{"compound": "2H-gallium arsenide", "method": "DFT-HSE06", "volume [Å³/atom]": 22.9, "lab value": "GaAs (F-43m): volume 22.59 Å³/atom (diffraction)"}
{"compound": "Cd₄Te₃Se", "space_group": "Cm, No. 8", "method": "bond-order (force field)", "volume [Å³/atom]": 32.3}